{"compound": "Hf₄AlC₂Sb", "space_group": "P-6m2", "system": "121Sb Mössbauer spectrum", "method": "r²SCAN", "isomer shift at Sb nuclei (InSb standard) [mm/s]": 0.27, "quadrupolar coupling constant at the Sb nucleus [mm/s]": 8.58, "V_zz(Sb) [×10²¹ V/m²]": -19.6, "EFG asymmetry parameter η at the Sb site": 0.00}
{"compound": "Ta₇Ru₆B₈", "space_group": "P6/m", "method": "r²SCAN", "Im ε_inter at ħω = 3 eV": 23, "Im ε_inter at ħω = 5 eV": 13}
{"compound": "amorphous TiO2", "system": "P on Ti's site, mean over sites", "method": "r²SCAN", "remark": "the same calculation in HSE06 failed its lab check; a learned potential made the glass", "ε(+1/0) − E_v [eV]": 2.79, "ε(0/-1) − E_v [eV]": 2.96, "ε(+1/-1) − E_v [eV]": 2.87}
{"compound": "Ra₂ScUO₆", "space_group": "Fm-3m", "method": "r²SCAN+U", "E_hull [meV/atom]": 0.0, "crystallographic density D_x [g cm⁻³]": 8.69}
{"compound": "PtNi₃Cu₂", "space_group": "P-3m1", "method": "r²SCAN+rVV10", "formation energy from the elements [eV atom⁻¹]": -0.04}
{"compound": "Ba₅Nd₈Mn₄O₂₁", "space_group": "I4/m", "system": "evaluated at temperature T = 300 K", "method": "r²SCAN+U", "frequency at 50% cumulative lattice thermal conductivity for 100 nm grains [1/cm]": 75, "frequency at 90% cumulative lattice thermal conductivity for 100 nm grains [1/cm]": 342}
{"compound": "ScAgZn₄", "space_group": "P6₃mc", "method": "PET-OMat-S (machine-learned potential)", "average volume per atom [Å3/atom]": 16.4}
{"compound": "LiSrB3S6", "space_group": "Cc", "system": "electrons", "method": "HSE06 + spin-orbit coupling", "Seebeck coefficient α for a doping density of 1e+18/cm³ at 300 K [μV K⁻¹]": -692, "Seebeck coefficient α for a doping density of 1e+19/cm³ at 300 K [μV K⁻¹]": -494, "Seebeck coefficient α for a doping density of 1e+20/cm³ at 300 K [μV K⁻¹]": -295, "Seebeck coefficient α for a doping density of 1e+21/cm³ at 300 K [μV K⁻¹]": -95}
{"compound": "NH₄AgCl₃", "space_group": "P-4m2", "method": "r²SCAN", "plasma frequency ω_p [eV]": 3.30, "r.m.s. Fermi speed [×10⁵ m/s]": 6.68, "electrical resistivity times electron MFP [×10⁻¹⁶ Ω m²]": 30.2, "lowest free-carrier plasma energy [eV]": 3.26, "largest principal plasma frequency [eV]": 3.39, "figure of merit ρλ along the optimal transport axis [×10⁻¹⁶ Ω m²]": 29.4}
{"compound": "In₆WO₁₂", "space_group": "R-3", "system": "+3% equibiaxial strain in (0001), other strain components zero", "method": "r²SCAN", "average nearest-neighbor distance ⟨d_NN⟩ [Å]": 2.058, "d_min(W–first shell) [Å]": 1.942, "maximum distance from W to its first-shell neighbors [Å]": 1.942}
{"compound": "SrAl2Te4", "space_group": "P4/nbm", "method": "HSE06", "calculated band gap [eV]": 2.16}
{"compound": "V4GaC3", "space_group": "P63/mmc", "method": "r²SCAN", "Drude plasma frequency [eV]": 2.6, "Fermi velocity v_F (rms) [×10⁶ m/s]": 0.27, "N(E_F) for both spins [per eV per atom]": 0.38, "EPC constant λ": 0.22, "λ_tr": 0.24, "phonon energy at 50% of the integrated transport EPC strength λ_tr [meV]": 34}
{"compound": "Hg2Zn2TeSe3", "space_group": "C2", "system": "(201) surface", "method": "r²SCAN+rVV10", "surface IP [eV]": 5.62}
{"compound": "glassy Ge₀.₂₃Te₀.₆Se₀.₁₇", "method": "r²SCAN with HSE06's shift", "remark": "a learned potential made the glass", "refractive index n at λ = 1550 nm": 3.881}
{"compound": "Ba₅Rh₂", "space_group": "C2/c", "method": "r²SCAN", "V_zz(Rh) [×10²¹ V/m²]": -4.58, "EFG asymmetry parameter η at the Rh site": 0.53}
{"compound": "Cu₇Ag₃", "space_group": "P4/mmm", "method": "r²SCAN", "bare conduction-electron plasma energy E_p [eV]": 8.64, "lowest principal unscreened plasma frequency [eV]": 8.15, "plasmonic figure of merit −ε′/ε″ at 633 nm": 2.2, "percentage of solar radiation absorbed by an opaque slab [%]": 17, "daylight transmission at 10 nm thickness [%]": 43, "hyperbolic window width [eV]": 0.00}
{"compound": "PtS", "space_group": "P4₂/mmc", "method": "r²SCAN", "r2SCAN Boltzmann-transport lattice thermal conductivity κ_l along the best-conducting direction at 300 K [W m⁻¹ K⁻¹]": 75.92}
{"compound": "CsSCN", "space_group": "Pnma", "method": "r²SCAN+rVV10", "average volume per atom [Å3/atom]": 25.4, "experimental value": "volume 26.31 Å³/atom (diffraction)"}
{"compound": "BaCu₂GeS₄", "space_group": "P3₁21", "method": "r²SCAN", "square root of the c-axis mean-square displacement (MSD) of Ba at 298 K [Å]": 0.093, "rms vibrational amplitude of barium in a direction perpendicular to c at 298 K [Å]": 0.100, "square root of the c-axis mean-square displacement (MSD) of Cu at 298 K [Å]": 0.131, "rms vibrational amplitude of copper in a direction perpendicular to c at 298 K [Å]": 0.120, "square root of the c-axis mean-square displacement (MSD) of Ge at 298 K [Å]": 0.083, "rms vibrational amplitude of germanium in a direction perpendicular to c at 298 K [Å]": 0.084}
{"compound": "Cr₃Mn₃In₂", "space_group": "Amm2", "method": "r²SCAN", "crystallographic density D_x [g cm⁻³]": 6.80, "energy relative to the most stable decomposition products [meV/atom]": 61, "E_coh [eV atom⁻¹]": 3.08, "density of states at the Fermi energy [per eV per atom]": 0.46}
{"compound": "glassy hafnium silicon oxynitride (Si/(Hf+Si) = 0.3, N/(N+O) = 0.5)", "method": "r²SCAN+rVV10", "remark": "a learned potential made the glass", "harmonic phonon specific heat at 500 K [kJ/(kg K)]": 0.353, "harmonic phonon specific heat at 600 K [kJ/(kg K)]": 0.368}
{"compound": "ordered Mg₀.₅Zn₀.₅Se₀.₅S₀.₅", "space_group": "R3m", "system": "Mg on the Zn site (Mg_Zn), in the growth regime where the defect forms most readily", "method": "r²SCAN with HSE06 band edges", "defect formation energy E^f for a mid-gap Fermi level [eV]": 0.03}
{"compound": "C₁₄H₁₄N₂O₄", "space_group": "P-1", "method": "r²SCAN+rVV10", "density of states effective mass for electrons [m_e]": 5.8, "effective density of states in the conduction band at 300 K [cm^-3]": 3.5e+20, "splitting between the lowest and second-lowest conduction bands [eV]": 0.94, "effective mass of a hole (m*_h) [m_e]": 18, "hole density-of-states effective mass [m_e]": 15, "effective density of states at the valence band edge at 300 K [cm^-3]": 1.5e+21}
{"compound": "TiRu₂Al₃", "space_group": "P4/mmm", "system": "in the TiCo₂Al₃ lattice", "method": "HSE06", "calculated band gap [eV]": 0.00}
{"compound": "Cd₆S₃Se₂Te", "space_group": "P3m1", "method": "MACE-MPA-0 (machine-learned potential)", "lowest zone-centre optic mode frequency (negative when imaginary) [1/cm]": 21.26}
{"compound": "Sr₂GaIrO₆", "space_group": "C2/m", "method": "r²SCAN", "average volume per atom [Å3/atom]": 11.9}
{"compound": "AcI₂Cl", "space_group": "Cmcm", "method": "r²SCAN+rVV10 shifted to the HSE06 gap", "refractive index for 589 nm light polarised parallel to the a-axis": 2.10, "real part of the refractive index for E ∥ b at 589 nm": 2.02, "n (E ∥ c, λ = 589 nm)": 2.16}
{"compound": "Sr₂ZnAsP", "space_group": "Cmc2₁", "method": "HSE06 + spin-orbit coupling", "electrical conductivity per relaxation time σ/τ of the undoped material at 900 K [×10¹⁸ per Ω m s]": 0.00060}
{"compound": "La₂ScSn", "space_group": "P4/mmm", "method": "r²SCAN", "average volume per atom [Å3/atom]": 29.2}
{"compound": "Ga₇P₅As₂", "space_group": "R3m", "method": "r²SCAN+D3(BJ)-ATM+SOC", "average volume per atom [Å3/atom]": 20.7}
{"compound": "ErMg(110)/SrAl₄O₇(001) stack", "method": "r²SCAN+rVV10", "remark": "this method failed a lab check: work of separation", "ideal work of separation [J/m^2]": 1.73}
{"compound": "MgIr₂Sn₂", "space_group": "P4/nmm", "method": "r²SCAN+SOC", "remark": "doubtful", "average DOS within approximately ±0.2 eV of the Fermi level [states/eV per atom]": 0.304}